First-principles data

We ran DFT-r2SCAN on CaAgP in P-62m (remark: without LO-TO splitting) and found that its highest phonon wavenumber at q = 0 (without LO–TO splitting) is 269 cm-1.

When an InBi/AlGaN$_{2}$ (10-10) Schottky junction is calculated with DFT-r2SCAN, the interfacial energy γ is 1.70 J/m^2.

We ran r²SCAN+rVV10 on La$_{20.7}$Ta$_{13.8}$O$_{65.5}$ glass (remark: a learned potential made the glass) and found that its harmonic c$_{V}$ at 100 K is 0.150 J/g·K, its harmonic c$_{V}$ at 150 K is 0.211 J/g·K, its harmonic c$_{V}$ at 200 K is 0.254 J/g·K, its harmonic c$_{V}$ at 250 K is 0.286 J/g·K, its harmonic c$_{V}$ at 300 K is 0.308 J/g·K and its harmonic c$_{V}$ at 400 K is 0.337 J/g·K.

When the (11-20) surface of PdGaO2 in R-3m (13.2 Å film) is calculated with N12, the workfunction is 4.53 eV.

We ran DFT-r2SCAN on Ir1 Sb1 Se1 in Pca2$_{1}$, No. 29 and found that its E above hull is 0.0 meV atom⁻¹, its atomization energy per atom is 4.61 eV/atom, its D$_{calc}$ is 10.8 g/cc and its formation energy E$_{f}$ calculated with spin–orbit coupling (SOC) is -0.533 eV/atom. Experimentally, Ir1 Sb1 Se1 (pyrite type, P213) has a density of 11.04 g/cm³ (298 K, ordered, X-ray density).

When neutral Va$_{\mathrm{La}}$ in La2 Mg1 N1 Y1 in P4/mmm, No. 123 (periodic cell with 30 atoms) is calculated with DFT-PBEsol, the electronic DOS in a window of about ±0.4 eV centered on the Fermi energy is 0.838 states/eV per atom.

When Cd1 Co1 H6 K1 in P312, No. 149 is calculated with r²SCAN shifted to the HSE06 gap, the refractive index in the long-wavelength limit is 1.84, the electronic dielectric constant is 3.39, the real refractive index (589 nm) is 1.88, the long-wavelength birefringence is 0.159, the birefringence Δn at 589 nm is 0.180 and the ν$_{d}$ is 29.

When Bi1 S6 Y3 in R-3, No. 148 (evaluated at temperature T = 600 K) is calculated with r²SCAN+rVV10, the ω at 50% κ$_{ph}$ accumulation (100 nm grains) is 39 cm-1 and the ω at 90% κ$_{ph}$ accumulation (100 nm grains) is 130 cm-1.

We ran r²SCAN+U on calcium pyrovanadate in P-1, No. 2 and found that its calculated energy gap is 3.88 eV.

When α-NiMoO4 in C2/m is calculated with DFT-PBEsol (remark: doubtful), the hole eff. mass (directional harmonic avg.) is 3.465 m_e.

We ran DFT-r2SCAN on Al1 Au4 Mg1 Sc2 in R-3m, No. 166 and found that its unscreened intraband plasma energy is 5.02 eV, its lowest plasmon excitation energy is 11.66 eV, its −ε$_{1}$/ε$_{2}$ at 633 nm is 0.96, its solar absorptance of an opaque sample is 32 %, its visible transmittance T$_{vis}$ at a film thickness of 10 nm is 46 % and its spectral width of the indefinite-permittivity range is 0.00 eV.

When ordered In$_{0.5}$Ga$_{0.5}$N in R-3m, No. 166 (+0.8% (10-10) biaxial strain) is calculated with PBEsol+D3(BJ), the calculated energy gap is 0.44 eV. Measurements on In0.5Ga0.5N (alloy, wurtzite, P63mc) find a band gap of 1.75 eV (film, 295 K, optical absorption).

When zinc molybdate in C2/c, No. 15 is calculated with r²SCAN+rVV10, the elastic stiffness constant C$_{46}$ is -3.8 GPa.

We ran DFT-r2SCAN on H1 In1 S2 in Pmn2$_{1}$, No. 31 and found that its pressure coefficient of the band gap dE_g/dP is 108 meV/GPa, its calculated V(dE_g/dV) is -5.60 eV, its calculated volume deformation potential of the minimum direct band gap is -4.45 eV and its bulk modulus (K) is 51.7 GPa.

When InP (111)B deposited on SrCaGe (001) is calculated with r²SCAN+rVV10, the interfacial work of separation is 1.53 J/m^2, the shortest distance across the interface is 2.54 angstrom and the interface dipole is 1.31 eV.

We ran r²SCAN with HSE06 band edges on Sc$_{\mathrm{Ta}}$ in wolframite-type scandium tantalate in P2/c, No. 13 (remark: further charges may be stable) and found that its trap level E$_{t}$ − E$_{v}$ (2+/3+) is 0.55 eV, its trap depth E$_{c}$ − E$_{t}$ (2+/3+) is 5.25 eV, its trap level E$_{t}$ − E$_{v}$ (-/2+) is 0.93 eV, its trap depth E$_{c}$ − E$_{t}$ (-/2+) is 4.88 eV, its trap level E$_{t}$ − E$_{v}$ (2-/-) is 1.52 eV and its trap depth E$_{c}$ − E$_{t}$ (2-/-) is 4.28 eV.